Simulation summary

r2SCAN predicts that cubic La3 Zn1 in Pm-3m, #221 has a shear modulus μ of 19 GPa and a modulus of elasticity in tension of 50 GPa.
PBEsol gives VWC in Pmn21 an intrinsic resistivity at 300 K of 17.9 μΩ-cm.
r2SCAN predicts that FeSi in Pm-3m has a lowest principal value of ρ_e-ph at room temperature from the r2SCAN functional of 12.37 μΩ-cm, a ρ_max/ρ_min over crystal directions in r2SCAN of 1, a phonon contribution to the resistivity at 77 K (Ziman formula, r2SCAN meta-GGA) of 1.91 μΩ-cm, a temperature coefficient of the phonon-limited resistivity at room temperature in r2SCAN of 0.38 % per K, a Drude mean free time of electrons at room temperature from the r2SCAN functional of 79.1 fs and an intraband plasma energy at the r2SCAN level of 2.24 eV.
HSE06 gives tetragonal F3 Sr1 Tl1 in P4/nmm, #129 a calculated min. direct gap of 4.91 eV.
r²SCAN+rVV10 predicts that tetragonal Mn1 N2 Na2 in I-4, #82 has a net magnetization of 0.20 Bohr magnetons per atom.
an independent-particle absorption spectrum (r²SCAN+rVV10, shifted to HSE06's gap) predicts that triclinic F6 S1 Si1 Sn2 in P1, #1 has a Δn(589 nm) of 0.333, a RI at 589 nm of 2.02 and a calculated absorption onset relative to the band gap of 0.20 eV.
r²SCAN+U+rVV10 gives W2Cl7 in P42/mmc a largest site-resolved magnetic moment of 1.84 μ_B, a J_s of 0.00 T and an E(lowest non-FM order) − E(FM) of -40.2 meV per magnetic atom.
LDA predicts that A15 Mo3Ge has a V/N of 14.5 Å³/atom.
a fit to the RPA's screening (on r²SCAN's bands) gives cubic Ba2 F6 Zn1 in Fm-3m, #225 a range-separation parameter of 1.45 Å⁻¹.
r²SCAN+rVV10 gives orthorhombic Cs2 O3 Pb1 in Cmcm, #63 a V/N of 22.1 Å³/atom.
AM05 gives hexagonal N3 Ta1 W2 in P-62m, #189 (remark: doubtful) an average DOS within approximately ±0.2 eV of the Fermi level of 0.453 states/eV per atom.
VASP (PBEsol with hybrid band edges) gives CdTe doped with phosphorus (10^17.5 cm⁻³) and indium (10^16.3 cm⁻³) at a growth temperature of 480 °C and an anion share of 0.3 (remark: in holes, at the solubility limit) a log10 of the doping limit per cubic centimeter of 16.44.
GW (G₀W₀@r²SCAN) predicts that berndtite (SnS2) in P-3m1, #164 has a calculated band gap E_g of 2.58 eV. As measured, it has a band gap of 2.1 eV (n-type).
isotropic Eliashberg theory in PBEsol predicts that cubic Bi1 Rh1 Y1 in F-43m, #216 has an isotropic Migdal–Eliashberg critical temperature of 1.2 K.
r²SCAN+rVV10 predicts that trigonal Bi1 Nb2 S4 in P-3m1, #164 has a V/N of 19.9 Å³/atom.
r2SCAN gives orthorhombic I1 Na1 O4 in Pbcn, #60 a V/N of 12.7 Å³/atom. As measured, I1 Na1 O4 (I41/a) has a volume of 14.18 Å³/atom (diffraction).
r2SCAN gives K2NiF4-type K2MgF4 a calculated min. direct gap of 7.687 eV.
PBE predicts that tetragonal Cu1 Dy1 Ge2 Pt1 in I-4m2, #119 has a V/N of 17.9 Å³/atom.
r2SCAN predicts that monoclinic Hf1 O8 P2 Sr1 in C2/m, #12 has a theoretical density of 4.55 g cm⁻³, an energy relative to competing phases of 9 meV/atom and an E_coh of 6.22 eV per atom.
VASP (PBE) predicts that Al in Si(001) exposed to Br at Δμ_Br = −0.7 eV has an E_surf of 1.02 J m-2, an average surface stress τ_avg of -0.0959 N/m, a distance to the nearest phase boundary of 0.20 eV and a segregation energy (E_segr) of -0.811 eV.
r2SCAN gives rhombohedral Cu1 Nb2 S4 in R3m, #160 a V/N of 18.1 Å³/atom.
r²SCAN+U gives ordered inverse spinel Mg2MnO4 a theoretical density of 3.88 g cm⁻³ and an energy relative to competing phases of -11 meV/atom. As measured, Mg2MnO4 (Fd-3m) has a density of 3630 kg/m³.
r2SCAN predicts that orthorhombic As1 Cu1 Mg1 in Pmmn, #59 has a V/N of 17.2 Å³/atom. Measurements on As1 Cu1 Mg1 (P4/nmm) find a volume of 16.31 Å³/atom (diffraction).
PBE predicts that tetragonal Co1 H4 Li1 Mg2 in I-42m, #121 has a theoretical density of 2.66 g cm⁻³, an energy relative to competing phases of 73 meV/atom, an E_coh of 2.53 eV per atom and a DOS(E_F) of 0.05 per eV per atom.